Simulation summary

hexagonal Ni3Pt3Ge2Si [P-62m] by MACE-MPA-0 (machine-learned potential) → bulk modulus 176 GPa
orthorhombic Mg2Ba2SiGe [Pmc21] by DFT (r2SCAN) → shear modulus (Hill average) 20.95 GPa, Young's modulus (Hill average) 51.73 GPa, Poisson's ratio (Hill average) 0.234, longitudinal speed of sound in a polycrystal 3.811 km/s, transverse speed of sound in a polycrystal 2.245 km/s
orthorhombic Cu4HfSc2Ge4 [Immm] by DFT (r2SCAN) → reflectance (450 nm) 50 %, reflectance (550 nm) 50 %, reflectance (633 nm) 48 %, reflectance (650 nm) 48 %
orthorhombic GaAu5Mg2 [Pbam] by DFT (r2SCAN) → unscreened plasma energy of free electrons 7.14 eV, least unscreened plasma energy over polarisations 6.76 eV, plasmonic quality −ε1/ε2 at 633 nm 1.3, sunlight absorbed by an opaque piece 19 %, daylight through a 10 nm film 24 %, width of hyperbolic range 0.00 eV
AgGa2Al6 [C2/c] by DFT (r2SCAN) → interband ε2 (0.5 eV) 241, interband ε2 (0.75 eV) 155, interband ε2 (1 eV) 105, interband ε2 (1.25 eV) 80, interband ε2 (1.5 eV) 59, interband ε2 (2 eV) 31
orthorhombic InCu2Ca [Pmma] by DFT (PBEsol) → density of states within about 0.4 eV of the Fermi level 0.425 states/eV per atom, shear modulus (Hill average) 32.23 GPa, Young's modulus (Hill average) 83.41 GPa, Poisson's ratio (Hill average) 0.294, longitudinal speed of sound in a polycrystal 4.190 km/s, transverse speed of sound in a polycrystal 2.263 km/s
hexagonal SnCuDy3S7 [P63] by DFT (r2SCAN) (remark: 4f levels left out) → gap slope with pressure 27.7 meV/GPa, calculated gap slope with log volume -1.80 eV, calculated least direct gap slope with log volume -1.81 eV, hydrostatic bulk modulus 65.1 GPa
monoclinic Ni4Co3Fe2 [C2/m] by DFT (r2SCAN) → states at the Fermi level per eV per atom of its element (Fe 3d) 0.30, states at the Fermi level per eV per atom of its element (Co 3d) 0.64, states at the Fermi level per eV per atom of its element (Ni 3d) 0.53
trigonal LaCa2PI4 [P3m1] by DFT (r2SCAN) → volume 38.5 Å³/atom
rhombohedral AlZnPSe [R3m] by hybrid DFT (HSE06) → lowest optical phonon at the zone centre (negative if imaginary) 83.16 cm⁻¹
monoclinic CuPd4Ta [C2/m] by DFT (r2SCAN) → interband ε2 (0.5 eV) 35, interband ε2 (0.75 eV) 32, interband ε2 (1 eV) 31, interband ε2 (1.25 eV) 28, interband ε2 (1.5 eV) 29, interband ε2 (2 eV) 29
tetragonal Mn5V4Ti [P4/mmm] by DFT (r2SCAN) → wavelength (dip in reflectance) 530 nm, reflectance (dip in reflectance) 47 %
orthorhombic Mo3W13 [Amm2] by DFT (r2SCAN) → unscreened plasma energy of free electrons 7.04 eV, lowest plasmon 10.45 eV, sunlight absorbed by an opaque piece 38 %, daylight through a 10 nm film 16 %, width of hyperbolic range 0.00 eV, mean interband ε2 from 800 to 2500 nm 21
Zr2Ni2Ge [C2/c] by DFT (r2SCAN) → absorption of a small sphere in water (400 to 700 nm) 16 μm²/μm³, absorption of a small sphere in water (700 to 1350 nm) 4.8 μm²/μm³
TiSnPtS6 [P-31c] by r2SCAN+rVV10 → hole mass (harmonic mean over directions) 1.048 m_e
orthorhombic ZnLa2Si [Imm2] by DFT (r2SCAN) → width of hyperbolic range 0.00 eV, mean interband ε2 from 800 to 2500 nm 35
tetragonal Ga2GeS [I-42d], positive charge carriers (holes) by HSE06 + spin-orbit coupling → Seebeck coefficient at 900 K (doping 1e+18 per cm³) 772 μV/K, Seebeck coefficient at 900 K (doping 1e+19 per cm³) 573 μV/K, Seebeck coefficient at 900 K (doping 1e+20 per cm³) 376 μV/K, Seebeck coefficient at 900 K (doping 1e+21 per cm³) 186 μV/K
trigonal BaFe2P2O8 [P3121] by r2SCAN+U → net magnetic moment 0.00 μB/atom
SrMg3Cl8 [R-3m] by r2SCAN+rVV10 shifted to the HSE06 gap → refractive index at long wavelengths 1.65, electronic permittivity 2.72, refractive index at 589 nm 1.67, birefringence at long wavelengths 0.012, birefringence at 589 nm 0.013, Abbe number 51
hexagonal Co4PrB [P6/mmm] by DFT (r2SCAN) → mean Bader charge (Pr) 1.43 e, mean Bader charge (Co) -0.22 e, mean Bader charge (B) -0.54 e
beta-SrCN2 [R-3m], Na on the Sr site by r2SCAN with HSE06 band edges (remark: further charges may be stable) → zero phonon line (electron capture at charge 0) 3.27 eV, relaxation energy (electron capture at charge 0) 0.81 eV, mean phonon energy (electron capture at charge 0) 49 meV, lower bound on the Huang Rhys factor (electron capture at charge 0) 16.7, classical barrier to nonradiative capture (electron capture at charge 0) 1.87 eV, emission peak if radiative (electron capture at charge 0) 2.46 eV
a-Si0.7Sn0.3O2/GaN interface by r2SCAN with hybrid band edges (remark: a learned potential made the glass; this method failed a lab check: barrier for electrons) → electron barrier 1.049 eV
monoclinic Ge2TeSe4S2 [Cm] by hybrid DFT (HSE06) (remark: doubtful: it includes the strain energy of another functional's geometry) → energy of mixing from Ge2TeSe6 and Ge2TeS6 in the C2/m structure 12.10 meV/atom
Th2Ge, thin (101)-oriented layer, thickness ≈ 12 Å, Ga substituted for the outermost Ge by hybrid DFT (HSE06) → work function 3.05 eV
tetragonal Ta3Se2 [I4/mmm] by rev-vdW-DF2 → depth of a free layer's highest filled level below the vacuum's 3.92 eV, step in the vacuum level across a free layer 0.00 eV, calculated excess of a free layer's band gap over the crystal's 0.00 eV, net moment of a free layer 0 μB per nm²
fergusonite TaLuO4 [C2/c], under biaxial strain of -0.5% in the (001) plane by SOGGA11 → mean electron effective mass 1.62 m_e
monoclinic InIr2Ca2 [C2/c] by DFT (r2SCAN) → electrons per atom (filled shells, Ir 5d) 8.4, band centre from the Fermi level (filled shells, Ir 5d) -2.07 eV, electrons per atom (filled shells, In 5s) 1.4, band centre from the Fermi level (filled shells, In 5s) -5.73 eV, electrons per atom (filled shells, In 5p) 2.4, band centre from the Fermi level (filled shells, In 5p) -2.55 eV
GaAs1−xPx (x = 0.3125)/In0.25Ga0.75As0.5625P0.4375 heterojunction, (001) orientation, at the in-plane lattice constant of GaAs by HSE06 + spin-orbit coupling → electron barrier from the first layer into the second -0.148 eV, hole barrier from the first layer into the second 0.069 eV, calculated first layer's gap 1.550 eV, calculated second layer's gap 1.470 eV
tetragonal Al2CuAgTe4 [I-42m], F on the Te site by r2SCAN+rVV10 with HSE06 band edges → transition level above valence band (+1/-1) 0.67 eV, transition level below conduction band (+1/-1) 0.82 eV
V2MoMnB4 [Pmm2] by DFT (r2SCAN) → mean Bader charge (V) 1.18 e, mean Bader charge (Mo) 0.61 e, mean Bader charge (Mn) 0.65 e, mean Bader charge (B) -0.90 e
D022 Pt3V by DFT (PBEsol) → volume 14.4 Å³/atom; vs measured: volume 14.36 Å³/atom (diffraction)
cubic CuMgGe [F-43m] by DFT (PBEsol) → net magnetic moment 0.00 μB/atom